Calculated properties

## wurtzite magnesium telluride
r²SCAN results
κ_L along a at 300 K (BTE, r2SCAN): 15.18 W/m-K
b-axis lattice thermal conductivity at 300 K from the Boltzmann transport equation with r2SCAN: 15.18 W/m-K
κ_L along c at 300 K (r2SCAN-BTE): 18.39 W/m-K
Λ_50 at 300 K (phonon BTE, r2SCAN): 114.6 nm
isotopically pure average lattice thermal conductivity at 300 K (r2SCAN, BTE): 17.14 W/m-K
τ_4ph⁻¹/τ_tot⁻¹ for heat-carrying modes (r2SCAN-BTE, T = 300 K): 21.0 %

## orthorhombic SrCaZnP2 (Cmc21, #36)
r²SCAN results
κ_L along a at 300 K (BTE, r2SCAN): 4.16 W/m-K
b-axis lattice thermal conductivity at 300 K from the Boltzmann transport equation with r2SCAN: 1.05 W/m-K
κ_L along c at 300 K (r2SCAN-BTE): 1.97 W/m-K
Λ_50 at 300 K (phonon BTE, r2SCAN): 19.6 nm
isotopically pure average lattice thermal conductivity at 300 K (r2SCAN, BTE): 2.42 W/m-K
τ_4ph⁻¹/τ_tot⁻¹ for heat-carrying modes (r2SCAN-BTE, T = 300 K): 4.6 %

## orthorhombic Ac3AlSe6 (Cmc21, #36)
r2SCAN+rVV10 results
κ_L along a at 300 K (BTE, r2SCAN): 1.84 W/m-K
b-axis lattice thermal conductivity at 300 K from the Boltzmann transport equation with r2SCAN: 1.53 W/m-K
κ_L along c at 300 K (r2SCAN-BTE): 2.04 W/m-K
Λ_50 at 300 K (phonon BTE, r2SCAN): 63.2 nm
isotopically pure average lattice thermal conductivity at 300 K (r2SCAN, BTE): 1.82 W/m-K
τ_4ph⁻¹/τ_tot⁻¹ for heat-carrying modes (r2SCAN-BTE, T = 300 K): 4.6 %

## orthorhombic strontium thiogallate (SrGa2S4) (Cccm, #66)
r²SCAN results
κ_L along a at 300 K (BTE, r2SCAN): 6.51 W/m-K
b-axis lattice thermal conductivity at 300 K from the Boltzmann transport equation with r2SCAN: 2.46 W/m-K
κ_L along c at 300 K (r2SCAN-BTE): 2.44 W/m-K
Λ_50 at 300 K (phonon BTE, r2SCAN): 26.1 nm
isotopically pure average lattice thermal conductivity at 300 K (r2SCAN, BTE): 3.83 W/m-K
τ_4ph⁻¹/τ_tot⁻¹ for heat-carrying modes (r2SCAN-BTE, T = 300 K): 7.0 %

## cubic ordered Mg0.75Zn0.25S (P-43m, #215)
r²SCAN results
κ_L along a at 300 K (BTE, r2SCAN): 17.72 W/m-K
b-axis lattice thermal conductivity at 300 K from the Boltzmann transport equation with r2SCAN: 17.72 W/m-K
κ_L along c at 300 K (r2SCAN-BTE): 17.72 W/m-K
Λ_50 at 300 K (phonon BTE, r2SCAN): 70.3 nm
isotopically pure average lattice thermal conductivity at 300 K (r2SCAN, BTE): 18.65 W/m-K
proportion of the scattering of heat-conducting phonons due to four-phonon processes at 300 K with the r²SCAN meta-GGA: 9 %

## tetragonal MgCdGe2P4 (I-4, #82)
r2SCAN+rVV10 results
κ_L along a at 300 K (BTE, r2SCAN): 13.90 W/m-K
b-axis lattice thermal conductivity at 300 K from the Boltzmann transport equation with r2SCAN: 13.90 W/m-K
κ_L along c at 300 K (r2SCAN-BTE): 12.83 W/m-K
Λ_50 at 300 K (phonon BTE, r2SCAN): 291.1 nm
isotopically pure average lattice thermal conductivity at 300 K (r2SCAN, BTE): 14.21 W/m-K
τ_4ph⁻¹/τ_tot⁻¹ for heat-carrying modes (r2SCAN-BTE, T = 300 K): 8.9 %

## CsLiCdTe2 (I-4m2)
r2SCAN+rVV10 results
κ_L along a at 300 K (BTE, r2SCAN): 1.49 W/m-K
b-axis lattice thermal conductivity at 300 K from the Boltzmann transport equation with r2SCAN: 1.49 W/m-K
κ_L along c at 300 K (r2SCAN-BTE): 0.94 W/m-K
Λ_50 at 300 K (phonon BTE, r2SCAN): 17.5 nm
isotopically pure average lattice thermal conductivity at 300 K (r2SCAN, BTE): 1.32 W/m-K
τ_4ph⁻¹/τ_tot⁻¹ for heat-carrying modes (r2SCAN-BTE, T = 300 K): 20.0 %

## 3R-tungsten disulfide (R3m, #160)
r2SCAN+rVV10 results
κ_L along a at 300 K (BTE, r2SCAN): 197.72 W/m-K
b-axis lattice thermal conductivity at 300 K from the Boltzmann transport equation with r2SCAN: 197.72 W/m-K
κ_L along c at 300 K (r2SCAN-BTE): 2.68 W/m-K
Λ_50 at 300 K (phonon BTE, r2SCAN): 337.8 nm
isotopically pure average lattice thermal conductivity at 300 K (r2SCAN, BTE): 179.95 W/m-K
τ_4ph⁻¹/τ_tot⁻¹ for heat-carrying modes (r2SCAN-BTE, T = 300 K): 5.0 %
measured: WS2 (P63/mmc): thermal conductivity 124 W/(m K) (in the basal plane, 295 K), thermal conductivity 1.7 W/(m K) (along c, 295 K)

## AgZnInSe3 (Cm)
r2SCAN+rVV10 results
κ_L along a at 300 K (BTE, r2SCAN): 1.29 W/m-K
b-axis lattice thermal conductivity at 300 K from the Boltzmann transport equation with r2SCAN: 1.58 W/m-K
κ_L along c at 300 K (r2SCAN-BTE): 1.27 W/m-K
Λ_50 at 300 K (phonon BTE, r2SCAN): 14.0 nm
isotopically pure average lattice thermal conductivity at 300 K (r2SCAN, BTE): 1.39 W/m-K
τ_4ph⁻¹/τ_tot⁻¹ for heat-carrying modes (r2SCAN-BTE, T = 300 K): 38.1 %

## rhombohedral Sc3GaS6 (R3, #146)
r²SCAN results
κ_L along a at 300 K (BTE, r2SCAN): 1.37 W/m-K
b-axis lattice thermal conductivity at 300 K from the Boltzmann transport equation with r2SCAN: 1.37 W/m-K
κ_L along c at 300 K (r2SCAN-BTE): 1.57 W/m-K
Λ_50 at 300 K (phonon BTE, r2SCAN): 12.4 nm
isotopically pure average lattice thermal conductivity at 300 K (r2SCAN, BTE): 1.44 W/m-K
τ_4ph⁻¹/τ_tot⁻¹ for heat-carrying modes (r2SCAN-BTE, T = 300 K): 14.0 %

## monoclinic Nd2Ta2O7Cl2 (C2/m, #12)
r²SCAN results
κ_L along a at 300 K (BTE, r2SCAN): 4.38 W/m-K
b-axis lattice thermal conductivity at 300 K from the Boltzmann transport equation with r2SCAN: 10.80 W/m-K
κ_L along c at 300 K (r2SCAN-BTE): 4.45 W/m-K
Λ_50 at 300 K (phonon BTE, r2SCAN): 28.0 nm
isotopically pure average lattice thermal conductivity at 300 K (r2SCAN, BTE): 6.48 W/m-K
τ_4ph⁻¹/τ_tot⁻¹ for heat-carrying modes (r2SCAN-BTE, T = 300 K): 5.0 %

## stannite Cu2HgGeTe4
r2SCAN+rVV10 results
remark: without scattering by electrons
κ_L along a at 300 K (BTE, r2SCAN): 2.94 W/m-K
b-axis lattice thermal conductivity at 300 K from the Boltzmann transport equation with r2SCAN: 2.94 W/m-K
κ_L along c at 300 K (r2SCAN-BTE): 2.20 W/m-K
isotopically pure average lattice thermal conductivity at 300 K (r2SCAN, BTE): 2.72 W/m-K
lattice thermal conductivity along the most conductive direction at 300 K (BTE, r2SCAN): 2.94 W/m-K